Computed values

r2SCAN with HSE06 band edges predicts that O-site N (N_O) in zincospiroffite (Zn2Te3O8) (8f lattice site located at 0.24, 0.52, 0.46) has a ZPL position for electron capture by a center of charge 0 of 3.43 eV, a Franck–Condon shift for electron capture at charge 0 of 0.87 eV, an average vibrational quantum for electron capture by a centre of charge 0 of 55 meV, a lower-bound estimate of the Huang–Rhys parameter S for electron trapping in charge state 0 of 15.9, a classical energy barrier to non-radiative electron capture by the defect in charge state 0 of 1.88 eV and a PL band maximum ħω_max for radiative capture of a CBM electron in charge state 0 of 2.56 eV.
r2SCAN + SOC gives positive charge carriers (holes) in ordered SrSe0.2S0.8 [C2/m, No. 12] a Seebeck coefficient at 900 K and a carrier concentration of 1e+18 cm⁻³ of 699 μV/K, a Seebeck coefficient at 900 K and a carrier concentration of 1e+19 cm⁻³ of 501 μV/K, a Seebeck coefficient at 900 K and a carrier concentration of 1e+20 cm⁻³ of 308 μV/K and a Seebeck coefficient at 900 K and a carrier concentration of 1e+21 cm⁻³ of 140 μV/K.
HSE06 gives As2 Ce1 Mn1 O8 [I-4m2, No. 119] a largest absolute integrated magnetization in any Mn atomic sphere of 4.40 Bohr magnetons.
HSE06 gives Cl6 Ni1 Pt1 [P-31c, No. 163] a largest absolute integrated magnetization in any Ni atomic sphere of 1.69 Bohr magnetons.
r2SCAN gives As1 Se1 Y1 [P4/nmm, No. 129] a CIELAB lightness L* of 70, a colour parameter a* of 11, a b* (CIELAB color) of 25 and a metric chroma C*ab of 28.
r2SCAN gives CoNi [Pmmn] an electronic density of states at the Fermi level N(EF) of 0.91 per eV per atom.
r2SCAN with HSE06 band edges gives Ti-site Ga (Ga_Ti) in Ba1 F10 Ti2 [C2/c, No. 15] (remark: further charges may be stable) a ZPL position for electron capture by a center of charge 0 of 4.05 eV, a Franck–Condon shift for electron capture at charge 0 of 2.57 eV, an average vibrational quantum for electron capture by a centre of charge 0 of 43 meV, a lower-bound estimate of the Huang–Rhys parameter S for electron trapping in charge state 0 of 59.5, a classical energy barrier to non-radiative electron capture by the defect in charge state 0 of 0.21 eV and a PL band maximum ħω_max for radiative capture of a CBM electron in charge state 0 of 1.48 eV.
r2SCAN, against HSE06's band edges predicts that an interstitial F atom (F_i) in Cd1 Te1 has a donor level below the CBM of 1.29 eV, an acceptor level above the VBM of 0.22 eV and a depth ΔE of the deepest defect level from the closer of Ec and Ev of 0.22 eV.
MACE-MPA-0 (machine-learned potential) predicts that Hf5 O6 Zr1 [P-6, No. 174] has a S-wave velocity of the polycrystalline material of 2.030 km s⁻¹ and a Debye temperature ΘD from the average sound velocity of 291.3 K.
r2SCAN predicts that La1 P1 [P6_3/mmc, No. 194] has a volume of 28.1 Å^3/atom. Experimentally, La1 P1 (Fm-3m) has a volume of 27.34 Å³/atom (diffraction).
r2SCAN with HSE06 band edges predicts that the Ga2AsP (110)–Rh interface (remark: this method failed a lab check: a barrier's change between two contacts on one III–V crystal; this method failed a lab check: a barrier's change between two nitrides or other such compounds on Si or Ge) has an electron Schottky barrier of 1.08 eV and a hole Schottky barrier of 0.73 eV.
r2SCAN gives Mg1 O15 V6(100) surface [Cm, No. 8] (outermost layer half a layer of O, subsurface O and O and, on the other side, outermost layer half a layer of O, subsurface O and Mg) a mean specific surface energy of 0.51 J m-2 and a mean tensile surface stress averaged over in-plane directions of 0.2 N/m.
r2SCAN gives Al2 Zn4 Zr3 [C2/m, No. 12] a Zr 4d PDOS at EF (states/eV/Zr atom) of 0.95, a Zn 3d PDOS at EF (states/eV/Zn atom) of 0.017 and an Al 3p PDOS at EF (states/eV/Al atom) of 0.15.
HSE06 predicts that Si-site La (La_Si) in a-Si0.3333O0.6667 (avg. over sites) (remark: this method failed its lab check; a learned potential made the glass; HSE06 spreads holes too much in silica) has an ε(−/0) − Ev of 2.52 eV and an Ec − ε(−/0) of 4.98 eV.
r2SCAN+rVV10 predicts that Cl2 I2 Mg1 Rb2 [I4/mmm, No. 139] has a hole eff. mass (ab plane) of 2.0 m0 and a hole effective mass along c of 2.9 m0.
r2SCAN gives Cu3 Ga1 Sr3 [C2/m, No. 12] a Vzz(Ga) of 2.81 ×10²¹ V/m², an EFG asymmetry (Ga) of 0.87, a Ga NQCC (absolute value) of 11.6 MHz and a highest zero-field quadrupole resonance frequency of the Ga nuclei of 6.50 MHz.
HSE06 gives interstitial H in La3BeAlS7 [P63] an ε(−/+) − Ev of 1.81 eV and an Ec − ε(−/+) of 1.20 eV.
r2SCAN gives YCoRuSi2 [I-4m2] a CIELAB lightness L* of 73, a colour parameter a* of 3, a b* (CIELAB color) of 4 and a metric chroma C*ab of 6.
r2SCAN predicts that Cr2 Mn4 N3 Zn3 [C2/c, No. 15] has a Vzz(Cr) of 0.75 ×10²¹ V/m², an EFG asymmetry (Cr) of 0.21, a Cr NQCC (absolute value) of 2.71 MHz and a highest zero-field quadrupole resonance frequency of the Cr nuclei of 1.36 MHz.
r2SCAN predicts that a neutral missing Y atom (v_Y) (12-fold site) in Al1 Ga2 Y6 [P-62m, No. 189] (supercell size: 27 atoms) has a mean outward displacement of first-shell atoms from the defect site of -0.318 Å and a maximum change in position of a host atom of 2.594 Å.
r2SCAN gives Ag1 Pt1 [P-6m2, No. 187] an average partial charge on platinum by Bader partitioning of -0.23 e and an average partial charge on silver by Bader partitioning of 0.23 e.
r2SCAN+rVV10 gives the Zn (0001)/baddeleyite-type ZrO2 (001) interface an interfacial separation of 2.17 Å.
DD-r2SCANH gives C23 Si25 [P3m1, No. 156] a calculated bandgap energy of 2.02 eV.
r2SCAN+rVV10 predicts that an Al2O3 (0001) (R-3c)/Ga2O3 (0001) (R-3c) stack has an ideal work of separation (W_sep) of 3.02 J m-2, a shortest interfacial contact distance of 2.01 Å and an interface dipole barrier of 0.346 eV.
r2SCAN+rVV10 gives Fr2 P3 [Fmmm, No. 69] an E_f of -0.56 eV atom⁻¹.
r2SCAN predicts that VAl2 [I41/amd] has an E_f of -0.25 eV atom⁻¹.
HSE06 + SOC predicts that ZrCuSiP [P4/nmm] has an intrinsic charge-carrier density (ni, 300 K) of 6.1e+20 cm^-3, an intrinsic charge-carrier density (ni, 600 K) of 6.5e+20 cm^-3 and an intrinsic charge-carrier density (ni, 900 K) of 7.2e+20 cm^-3.
r2SCAN predicts that C3 Co3 Ta2 V4 [C2/c, No. 15] has a DOS at EF with SOC of 0.53 per eV per atom and a cohesive energy including spin-orbit coupling of 6.26 eV atom⁻¹.
HISS predicts that a neutral Te vacancy (next to 3 Sn) in a sheet of SnZnTe2 (36-atom cell) (remark: doubtful) has an electron affinity of 5.22 eV.
r2SCAN predicts that Bi substituting for Sn (site 2 of 2) in CdSn3Se4 [P4/mmm] (1 in 12) has a substitutional energy of 0.53 eV.
r2SCAN with HSE06 band edges gives crystalline TaTi in contact with amorphous Al2O3 (remark: a learned potential made the glass; doubtful) a hole Schottky barrier of 4.397 eV.
r2SCAN+rVV10 predicts that Si1 Te4 Zn2 [P-42m, No. 111] has a volume of 31.1 Å^3/atom.